First-principles data

Compound & Symmetry & System & Functional & Mean atomic volume [Å^3/atom] & expt. \\
\hline
NiAu3 & I4/mmm & - & PBEsol & 15.4 & - \\
Hf$_2$N$_2$S & I4/mmm & - & PET-OMAD-S (machine-learned potential) & 19.6 & - \\
NbCu$_2$O$_4$F & Cmc2$_1$ & - & r²SCAN & 12.3 & - \\
ZrSiSb & I4/mmm & - & r²SCAN & 20.4 & - \\
ZrLa$_2$CaO$_6$ & R$\bar{3}$ & - & optB88-vdW & 14.9 & - \\
palladium tetrachloride & I4$_1$md & - & r²SCAN & 22.9 & - \\
RbGeSbTe$_3$ & P2$_1$/m & - & r2SCAN+rVV10 & 36.0 & - \\
Ga$_2$Ta$_3$TiC$_2$ & P3m1 & - & r²SCAN & 14.0 & - \\
zinc-blende InSb & F-43m & +2.4% uniaxial strain along [110] & PET-MAD-S 1.6 (machine-learned potential) & 35.3 & unstrained InSb (F-43m): volume = 33.98 Å³/atom (diffraction) \\
rock salt barium sulphide & Fm$\bar{3}$m & - & PBE & 33.3 & volume = 32.58 Å³/atom (diffraction) \\
aluminum antimonide & P4$_2$/mnm & - & optB88-vdW & 31.8 & AlSb (F-43m): volume = 28.86 Å³/atom (diffraction) \\
TcCdO$_4$Cl & C2/m & - & r²SCAN & 20.2 & - \\